## tetragonal RhV (P4/mmm, no. 123), +2.25% shear strain between [110] and [001]
PBEsol+DMFT results
calculated band gap: 0.00 eV

## rhombohedral B2MgO6Zr (R-3, no. 148)
DFT-r2SCAN results
density: 3.91 g/cm³
energy above competing phases: 16 meV/atom
cohesive energy: 6.72 eV/atom

## rhombohedral AsSbSnZn (R3m, no. 160)
r²SCAN + SOC results
remark: The undoped crystal's own electrons and holes change the coefficient by 10 μV/K or more up to 10¹⁹ per cm³ at 300 K, up to 10²⁰ at 600 K and up to 10²⁰ at 900 K, and the second set's often at heavier doping and lower temperature too. Those values, of which some even have their sign reversed, hang on the overlap, and on giving electrons and holes the same relaxation time. r2SCAN can close a real gap. HSE06 gives these bands a gap of 0.24 eV
undoped Seebeck coefficient (300 K): -47 μV/K
undoped Seebeck coefficient (600 K): -62 μV/K
undoped Seebeck coefficient (900 K): -61 μV/K

## LaScO3/SrTiO3 on NdScO3(001)
a dielectric-dependent hybrid + SOC results
hole barrier from the first layer into the second: -0.336 eV
calculated first layer's gap: 6.18 eV
calculated second layer's gap: 3.33 eV

## rhombohedral O2SrZn (R-3m, no. 166), +1% biaxial strain in the (10-10) plane
DFT-HSE06 results
calculated smallest direct gap: 4.433 eV
lab value: O2SrZn (Pnma): band gap 3.95 eV (nanostructure, optical absorption edge)

## triclinic C8H12ClN3O (P-1, no. 2)
r²SCAN+rVV10 results
energy above hull: 161 meV/atom
cohesive energy: 4.59 eV/atom
density: 1.48 g/cm³

## Mo(110) deposited on delafossite-structured PtCoO2(01−12)
r²SCAN+rVV10 results
spacing: 1.73 Å

## orthorhombic MnN6Np3 (Cmc21, no. 36)
DFT-r2SCAN results
energy of formation: -1.24 eV/atom

## tetragonal BCo2 (I4/mcm, no. 140)
r²SCAN + SOC results
orbital moments (spins along a, Co): 0.044 μB

## monoclinic MoO6Sr2Ti (C2/m, no. 12)
r²SCAN+U results
hole mass (at 9° from a): 3.9 m_e
hole mass (at 9° from the normal to the ab plane): 4.0 m_e
hole mass (along b): 8.2 m_e

## orthorhombic AuNa4Tl (Fmmm, no. 69)
DFT-r2SCAN results
plasma frequency: 3.78 eV
rms Fermi velocity: 6.96 ×10⁵ m/s
resistivity times mean free path: 25.9 ×10⁻¹⁶ Ω m²
lowest plasma frequency: 2.97 eV
highest plasma frequency: 4.73 eV
resistivity times mean free path along best axis: 18.3 ×10⁻¹⁶ Ω m²

## monoclinic O3PbTi (Cc, no. 9)
DFT-r2SCAN results
calculated least direct gap with spin-orbit coupling: 2.91 eV

## La5Sn3P (P63/mcm)
DFT-r2SCAN results
field gradient Vzz (Sn): 10.9 ×10²¹ V/m²
field gradient's asymmetry (Sn): 0.07
field gradient Vzz (P): -0.97 ×10²¹ V/m²
field gradient's asymmetry (P): 0.00

## fayalite (Fe2O4Si)
r²SCAN+U results
elastic constant (C11): 170 GPa
elastic constant (C12): 96.4 GPa
elastic constant (C13): 96.3 GPa
elastic constant (C22): 248 GPa
elastic constant (C23): 98.7 GPa
elastic constant (C33): 267 GPa

## epsilon-NbN (P63/mmc), at 6 GPa
PBEsol+SOC results
density of states within about 0.2 eV of the Fermi level: 0.548 states/eV per atom

## cubic ErInPd2 (Fm-3m, no. 225)
DFT-r2SCAN results
elastic constant (C11): 156 GPa
elastic constant (C12): 102 GPa
elastic constant (C44): 49.1 GPa

## cubic CaO3Si perovskite, -2.25% biaxial strain in the (001) plane
TPSS results
mean electron mass: 0.41 m_e

## orthorhombic Ba2BiKO5 (Immm, no. 71), -0.5% biaxial strain in the (010) plane
DFT (LDA) results
remark: doubtful
hole mass (harmonic mean over directions): 1.720 m_e

## infinite-layer FeO2Sr
DFT-HSE06 results
calculated band gap: 1.88 eV

## orthorhombic GePtW (Pnma, no. 62)
PET-OMat-S (machine-learned potential) results
energy of formation: 0.08 eV/atom

## trigonal CdSe5Zn4 (P3m1, no. 156)
DFT-r2SCAN results
electron density of states mass: 0.13 m_e
effective density of conduction states at 300 K: 1.2e+18 per cm³
distance to the next conduction band: 0.43 eV
hole mass: 1.2 m_e
hole density of states mass: 1.6 m_e
effective density of valence states at 300 K: 4.9e+19 per cm³

## MnIr5Al4 (P4/mmm), (100) surface, ending in 5 Ir over MnAl4 and, on the other side, ending in MnAl4 over 5 Ir
DFT-r2SCAN results
mean surface energy: 3.16 J/m²
mean tensile surface stress averaged over directions: 3.3 N/m

## hexagonal SbZr (P63/mmc, no. 194)
r²SCAN+rVV10 results
mean interband ε2 from 800 to 2500 nm: 23

## SiO2 (I-42d)
DFT-r2SCAN results
largest shear thickness coupling k2: 2.0 %
largest clamped film e31f: 0.21 C/m²
largest harvesting figure: 1.2 GPa

## rhombohedral NaSe2Sm (R-3m, no. 166), at 300 K
r²SCAN+rVV10 results
median free path (heat carriers): 19 nm
median speed (heat carriers): 1.8 km/s
median lifetime (heat carriers): 11 ps

## Bi2TeSe2 (R-3m)
HSE06+D3 results
energy of formation: -0.37 eV/atom

## film of t-HfO2(001) on monoclinic MgV2O6(001), lattice match 3
r²SCAN+rVV10 with HSE06 band edges results
valence offset (film less substrate): 0.000367 eV
conduction offset (film less substrate): 2.32 eV

## monoclinic Al2S4Te (C2/m, no. 12), on the lattice of In2TeS4
r²SCAN+D4 results
calculated band gap: 1.58 eV

## tetragonal BrCs2F5KMo (I4mm, no. 107), +3% biaxial strain in the (001) plane, other dimensions held
DFT-HSE06 results
remark: without LO-TO splitting
top optical phonon: 469 cm-1

## hexagonal Hf5Y (P-62m, no. 189)
DFT-r2SCAN results
bulk modulus: 93 GPa

## tetragonal Ag4F5Pd (I4/m, no. 87)
DFT-r2SCAN results
shear modulus: 16.7 GPa
Young's modulus: 46.1 GPa
Poisson ratio: 0.38
density: 7.16 g/cm³
hydrostatic bulk modulus: 53.8 GPa
universal anisotropy index: 1.1

## orthorhombic Pt2ScSi (Cmcm, no. 63)
r²SCAN + SOC results
remark: The undoped crystal's own electrons and holes change the coefficient by 10 μV/K or more up to 10²¹ per cm³ at 300 K, up to 10²¹ at 600 K and up to 10²¹ at 900 K, and the second set's often at heavier doping and lower temperature too. Those values hang on the overlap, and on giving electrons and holes the same relaxation time
undoped Seebeck coefficient (a, 300 K): 5 μV/K
undoped Seebeck coefficient (a, 600 K): 8 μV/K
undoped Seebeck coefficient (a, 900 K): 9 μV/K
undoped Seebeck coefficient (b, 300 K): 7 μV/K
undoped Seebeck coefficient (b, 600 K): 16 μV/K
undoped Seebeck coefficient (b, 900 K): 23 μV/K